Within r²SCAN+rVV10, CoCuMg2Sb2 (space group P-4m2) is found to have an average volume per atom of 18.8 Å³ per atom. NiSc2Zn (space group Amm2) was studied in DFT (r2SCAN), where its ΔH_f equals -0.38 eV per atom. Within r²SCAN with HSE06 band edges, HfSn on top of SiO2 (remark: a learned potential made the glass; doubtful) is found to have a φ_Bp of 4.871 eV. raspite (lead(II) tungstate) (space group P2_1/c) was studied in DFT (r2SCAN), where its per-atom electron population of the occupied Pb(6s) states equals 1.9, its DOS-weighted average of E − E_VBM over occupied Pb 6s states equals -5.28 eV, its per-atom electron population of the occupied Pb(6p) states equals 0.8, its DOS-weighted average of E − E_VBM over occupied Pb 6p states equals -3.58 eV, its per-atom electron population of the occupied W(5d) states equals 3.1 and its DOS-weighted average of E − E_VBM over occupied W 5d states equals -4.58 eV. Ge4PtRh3Sr2 (space group P-4m2) was studied in DFT (r2SCAN), where its plasma frequency equals 3.76 eV, its v_F,rms equals 3.68 ×10⁵ m/s, its ρλ equals 14.5 ×10⁻¹⁶ Ω m², its smallest principal plasma frequency equals 2.21 eV, its ω_p,max equals 4.33 eV and its ρ_0λ along the best axis equals 11.1 ×10⁻¹⁶ Ω m². Within MACE-MPA-0 (machine-learned potential), cadmium dolomite (Mg0.5Cd0.5CO3) is found to have an elastic stiffness coefficient c44 of 37.20 GPa, a Poisson's ratio (Voigt–Reuss–Hill average) of 0.302, a v_L (polycrystal) of 6.395 km/s, a polycrystalline shear wave velocity of 3.408 km/s and a θ_D^el of 513.8 K. OPt2Sc6 (space group P2_1/c) was studied in DFT (r2SCAN), where its DOS at the Fermi level equals 0.29 per eV per atom. GdMoO5 (space group P21/c) was studied in DFT (r2SCAN), where its stiffness matrix element C11 equals 121 GPa, its stiffness matrix element C12 equals 74.0 GPa, its stiffness matrix element C13 equals 51.5 GPa, its stiffness matrix element C22 equals 129 GPa, its stiffness matrix element C23 equals 37.1 GPa and its stiffness matrix element C33 equals 123 GPa. Within r²SCAN with HSE06 band edges, S replacing O (SO) in silicon oxide phosphate (Si5O(PO4)6) (space group R-3) (18f (0.02, 0.82, 0.41), growth conditions giving the lowest defect formation energy) (remark: further charges may be stable) is found to have a formation energy in the +1 charge state with the Fermi level at the valence band maximum of -0.06 eV and a formation energy in the 0 charge state with the Fermi level at the valence band maximum of 0.92 eV. PtRh (space group I4_1/amd) was studied in HSE12s, where its calculated band-gap energy equals 0.00 eV. In experiments on CdTi2 (I4/mmm), the volume is 18.36 Å³/atom (diffraction). Within hybrid DFT (HSE06), CdTi2 (space group I4/mmm) is found to have an average volume per atom of 18.2 Å³ per atom. Within r²SCAN+U, Cr2ZrSbO8 (space group Cmmm) (remark: has imaginary modes) is found to have a frequency of the most unstable phonon mode of -207 1/cm. the Cu2HgSiS4(010)/Ag2ZnSnS4(110) heterojunction was studied in r²SCAN+rVV10 with HSE06 band edges, where its valence band discontinuity ΔE_v (positive if higher in Cu2HgSiS4) equals 0.31 eV and its conduction band discontinuity ΔE_c (positive if higher in Cu2HgSiS4) equals 0.62 eV. F8Pu3 (space group Pm-3m) was studied in DFT (r2SCAN), where its shortest Pu–F bond length equals 2.44 angstrom. ordered Y3BiTe0.5Se1.5 (space group C2/m) was studied in r²SCAN+rVV10, where its avg. Im ε_inter for λ from 800 to 2500 nm equals 16. In replacing Ga next to the Ga self-interstitial (In_{Ga}–Ga_{i}) in β-gallia (space group C2/m) was studied in PBE0, where its (3+/+) thermodynamic transition level above the valence band edge equals 3.93 eV. Within DFT (r2SCAN), SmZn5 (space group P6/mmm) is found to have a TCR at room temperature of 0.35 % per K, a specific electrical resistance at 77 K of 4.5 μΩ cm, a ρ_wire (8 nm, 300 K, best of three axes) of 26 μΩ cm, a 300 K current-weighted mean free path of conduction electrons of 7.5 nm, a Drude relaxation time at room temperature of 9.2 fs and an electronic heat conductivity λ_e at room temperature by the Wiedemann–Franz–Lorenz law of 32 W/m·K. A neutral Ga-on-Sc antisite in ScGa3Al2N6 (space group P-4m2) (48-atom cell, from the pure elements) was studied in MACE-MPA-0 (machine-learned potential), where its formation energy E_f equals 1.78 eV. AgSbP2S6 (space group P-1) was studied in r²SCAN+rVV10, where its mean Ag Bader volume equals 20.6 Å^3, its mean Sb Bader volume equals 21.6 Å^3, its mean P Bader volume equals 10.8 Å^3 and its mean S Bader volume equals 26.4 Å^3. KMgSb (space group P4/nmm) was studied in derived from AMSET without the carriers' screening of phonons (r²SCAN's bands fitted to HSE06's, with spin-orbit coupling), and from the phonons' Boltzmann equation (r²SCAN+rVV10), where its p-type zT_max at 900 K with κ_lat extrapolated from 300 K equals 0.36. barium bisulfide (Ba(SH)2) (space group P-3m1) was studied in r²SCAN+rVV10, where its distance to the convex hull equals 71 meV atom⁻¹, its E_coh equals 3.67 eV per atom and its ρ equals 2.75 g cm⁻³. BaLa2Se3 (space group P-3m1) was studied in DFT (r2SCAN), where its elastic stiffness coefficient c33 equals 89.40 GPa, its elastic stiffness coefficient c44 equals 47.51 GPa, its Poisson's ratio (Voigt–Reuss–Hill average) equals 0.274, its v_L (polycrystal) equals 4.148 km/s, its polycrystalline shear wave velocity equals 2.314 km/s and its θ_D^el equals 244.8 K. AlCuTe4Zn2 (space group I-42m) was studied in hybrid DFT (HSE06), where its calculated band-gap energy equals 2.19 eV. Within DFT (PBEsol), ordered Cd0.5Hg0.5S0.25Se0.75 (space group P3m1) is found to have a ΔH_f of -0.39 eV per atom. Br2ClInMg (space group P4/mmm) ([110] axis strained uniaxially by +2%) was studied in LAK, where its strain energy per atom equals 1.238 meV atom⁻¹ and its axial stress under uniaxial loading (tensile positive) equals 0.748 GPa. PRuTi (space group Pnma) was studied in DFT (r2SCAN), where its stiffness matrix element C44 equals 116 GPa, its stiffness matrix element C55 equals 125 GPa and its stiffness matrix element C66 equals 108 GPa. As4Ba3Mo2 (space group Pm) was studied in DFT (r2SCAN), where its total magnetic moment per atom equals 0.00 μB/atom. Within phonons at Γ and the response to a field (r²SCAN), Cs2NaBiCl6 (space group Fm-3m) is found to have an ε_s (AMSET input) of 9.8 and an effective polar optical phonon energy of 18 meV. Within DFT (r2SCAN), AgHfPt2 (space group I4/mmm) is found to have a calculated E_g^SOC of 0.00 eV. Within r²SCAN+U, NiAuF6 (space group R-3) is found to have a G of 26.0 GPa, an E of 64.0 GPa, a Poisson's ratio (μ) of 0.23, a ρ of 6.12 g cm⁻³, a bulk modulus B of 36.7 GPa and a universal anisotropy index A^U of 3.0. Ba3NaO20Si6Y3 (space group Ama2) was studied in DFT (r2SCAN), where its Pugh's ratio B/G equals 1.95, its speed of longitudinal sound waves equals 6.24 km/s, its S-wave velocity V_S equals 3.45 km/s, its mean sound velocity v_m equals 3.84 km/s, its T_D equals 469 K and its amorphous limit of the lattice thermal conductivity equals 1.2 W/m·K. Within r²SCAN+rVV10, a Be(10-10)/NaN3(01-12) junction is found to have a shortest interfacial contact distance of 1.83 angstrom and an interface dipole barrier of 1.99 eV.